DFT results

rock-salt yttrium bismuthide (YBi) was studied in r2SCAN+rVV10, harmonic, at constant volume, where its constant-volume heat capacity at 298 K (r2SCAN, harmonic approximation) equals 48.6 J/(mol K). SnCuNb4 in I422, no. 97 (on the lattice of Nb4CuGa) was studied in PBEsol+DMFT, where its Sommerfeld coefficient γ equals 9.930 mJ/(mol K²). Within DFT (r2SCAN), ordered Cd0.5Zn0.5GeAs2 in I-4, no. 82 is found to have a 50 K vibrational entropy of 18.8 J/(mol K), a 100 K vibrational entropy of 50.8 J/(mol K), a 200 K vibrational entropy of 103.6 J/(mol K), a 298 K vibrational entropy of 140.0 J/(mol K), a 600 K vibrational entropy of 207.6 J/(mol K) and a 1000 K vibrational entropy of 258.0 J/(mol K). Within harmonic phonons (r2SCAN+U, with PBEsol+U's Born charges), CuCaO2 in Cmcm, no. 63 (element: Ca) is found to have a high-to-low edge ratio of the lowest vibrational band gap in r2SCAN with a Hubbard U correction (1 if no gap exists) of 1.05, a r2SCAN+U ZPE of 56.9 meV per atom, a phonon entropy at 298 K calculated with r²SCAN+U of 86.0 J/(mol K), a vibrational heat capacity C_v at 298 K from r2SCAN+U harmonic phonons of 81.6 J/(mol K), a centroid of the Ca partial vibrational DOS (r2SCAN+U) of 218 cm-1 and an average force constant of calcium (r²SCAN+U) of 125 N/m. Experiment gives PbBr2 (Pnma) at ambient pressure a heat capacity of 80.1 J/(mol K) (298.15 K, evaluated compilation). Experiment gives PbBr2 (orthorhombic, Pnma) at ambient pressure a standard entropy of 161.5 J/(mol K) (298 K). cotunnite-type PbBr2 in Pnma (at 4 GPa) was studied in DFT (PBEsol), where its lowest optical phonon frequency at Γ (imaginary shown as negative) equals 28.91 cm-1, its linear CTE α_avg (300 K) equals 16.51 10⁻⁶/K, its overall Grueneisen parameter (T = 300 K) equals 1.613, its heat capacity at constant pressure (300 K) equals 75.15 J/(mol K) and its S(298.15 K) equals 144.30 J/(mol K). Within PBEsol+DMFT, Mo2TiCN2 in P3m1, no. 156 is found to have a Sommerfeld coefficient γ of 9.984 mJ/(mol K²). Within DFT (r2SCAN), Gd2BiO2 in I4/mmm is found to have an energy above the convex hull of 0.0 meV per atom, a cohesive energy (E_coh) of 6.07 eV atom⁻¹, a D(E_F) of 0.13 per eV per atom, a Sommerfeld constant without mass enhancement of 1.50 mJ/(mol K²), a ρ_calc of 8.85 g/cc and an E_form (SOC) of -2.866 eV atom⁻¹. ScY2N3 in P-3m1, no. 164 was studied in a learned potential, harmonic, at constant volume, on a structure that the potential relaxed and DFT didn't, where its MLIP harmonic C_V(298 K) equals 120.0 J/(mol K). As measured, LaVO4 (P21/c) has a linear thermal expansion coefficient of 9.74 10⁻⁶/K (303 to 1173 K, high-temperature powder XRD). Within DFT (PBEsol), LaVO4 (lanthanum vanadate) in I41/a, no. 88 (started as C2/c) is found to have a lowest optical phonon frequency at Γ (imaginary shown as negative) of 105.1 cm-1, a linear CTE α_avg (300 K) of 6.754 10⁻⁶/K, an overall Grueneisen parameter (T = 300 K) of 1.146, a heat capacity at constant pressure (300 K) of 115.08 J/(mol K) and a S(298.15 K) of 124.56 J/(mol K). NbCa2O3 in C2/m, no. 12 was studied in PBEsol+DMFT, where its Sommerfeld coefficient γ equals 4.398 mJ/(mol K²). ordered HfZrMo0.5W0.5Ir in P-4m2, no. 115 was studied in PBEsol+DMFT, where its Sommerfeld coefficient γ equals 9.988 mJ/(mol K²). Within DFT (r2SCAN), Zn2Ni5As in I4/mmm, no. 139 is found to have an energy above the convex hull of 53 meV per atom, a cohesive energy (E_coh) of 3.80 eV atom⁻¹, a D(E_F) of 0.60 per eV per atom, a Sommerfeld constant without mass enhancement of 11.36 mJ/(mol K²) and a ρ_calc of 9.10 g/cc. Within DFT (r2SCAN), AuCuCa2N in P4/mmm, no. 123 is found to have an energy above the convex hull of 62 meV per atom, a cohesive energy (E_coh) of 3.93 eV atom⁻¹, a D(E_F) of 0.42 per eV per atom, a Sommerfeld constant without mass enhancement of 4.95 mJ/(mol K²), a ρ_calc of 6.42 g/cc and an E_form (SOC) of -0.676 eV atom⁻¹. Within PBEsol+DMFT, RuSi in Pnma is found to have a Sommerfeld coefficient γ of 3.812 mJ/(mol K²). Within DFT (r2SCAN), Cr2MoGe in Ama2, no. 40 is found to have an energy above the convex hull of 78 meV per atom, a cohesive energy (E_coh) of 4.12 eV atom⁻¹, a D(E_F) of 0.59 per eV per atom, a Sommerfeld constant without mass enhancement of 5.60 mJ/(mol K²) and a ρ_calc of 8.35 g/cc. AuSrAs in P63/mmc, no. 194 was studied in PET-OMAD-S (machine-learned potential), where its S(298.15 K) equals 132.72 J/(mol K).